Task: estimate the r2SCAN+rVV10 result for FrSn2Cl5 (I4/mcm).
Answer: energy offset between the first and second valence bands 0.00 eV

Task: estimate the HSE result for Ge5SSe3Te (R3m).
Answer: average volume per atom 24 Å³ per atom

Q: What does PBEsol ΔSCF, scaled to measurement give for NaGdCl4 (P-1)?
A: The estimated energy of the first Ce³⁺ 4f–5d absorption band is 3.68 eV.

Task: estimate the GGA-PBEsol result for ordered Sc0.8Ga0.2N (I4/m).
Answer: heat of formation -1.7 eV/atom

Task: estimate the r²SCAN result for RaInIO6 (P312).
Answer: mean Bader basin volume V_Bader of Ra 30.5 Å³, mean Bader basin volume V_Bader of In 12.2 Å³, mean Bader basin volume V_Bader of I 8.6 Å³ and mean Bader basin volume V_Bader of O 16.4 Å³

Q: What does r²SCAN give for Ti2NbAuN (P4/mmm)?
A: The titanium 3d occupation number per atom is 2.8, the band center ε_3d − EF of occupied Ti states is -2.11 eV, the niobium 4d occupation number per atom is 4.1, the band center ε_4d − EF of occupied Nb states is -2.59 eV, the gold 5d occupation number per atom is 9.5 and the band center ε_5d − EF of occupied Au states is -5.24 eV.

Q: What does r²SCAN give for La6Co13Bi (I4/mcm)?
A: The D(EF) with spin-orbit interaction is 0.72 per eV per atom.

Task: estimate the r²SCAN result for SrRh2Si (P63/mmc).
Answer: ε2 at 0.5 eV excluding the intraband (Drude) term 80, ε2 at 0.75 eV excluding the intraband (Drude) term 36, ε2 at 1 eV excluding the intraband (Drude) term 25, ε2 at 1.25 eV excluding the intraband (Drude) term 28, ε2 at 1.5 eV excluding the intraband (Drude) term 27 and ε2 at 2 eV excluding the intraband (Drude) term 17

Task: estimate the r2SCAN+rVV10 result for AgAu2F12 (P-1).
Answer: average on-site force constant of Ag 195 N/m, average on-site force constant of Au 947 N/m and average on-site force constant of F 160 N/m

Task: estimate the TASK result for Li4ZrS4 (I-42m).
Answer: direction-averaged hole mass mh (harmonic mean) 1.717 m_0

Task: estimate the PET-OMAD-S+D3(BJ) (machine-learned potential) result for K4ZnSb2 (R-3m).
Answer: lowest optical phonon frequency at Γ (imaginary shown as negative) 21.42 cm⁻¹

Task: estimate the r²SCAN result for Y2MgPt4Al3 (P-4m2).
Answer: elastic stiffness constant C11 156 GPa, elastic stiffness constant C12 119 GPa, elastic stiffness constant C13 114 GPa, elastic stiffness constant C33 171 GPa, elastic stiffness constant C44 48.5 GPa and elastic stiffness constant C66 53.0 GPa